## β-magnesium molybdate in C2/m
PBEsol0 results
theoretical lowest direct bandgap: 6.127 eV
measured: optical gap = 4.97 eV (the energy at which the edge's Urbach tails converge, from 100 to 500 K, by optical absorption, on a single crystal)

## Ir1 Rb1 S2 in P-3m1
DFT (LDA) results
theoretical lowest direct bandgap: 1.331 eV

## Cs1 H1 Mo1 O9 Sb2 in P21/c, on the lattice of CsHP2MoO9
DFT (PBEsol) results
theoretical lowest direct bandgap: 2.305 eV

## BeCuGaS3 in Cc, on the lattice of BeCuGaSe3
DD-r²SCANH results
theoretical lowest direct bandgap: 2.100 eV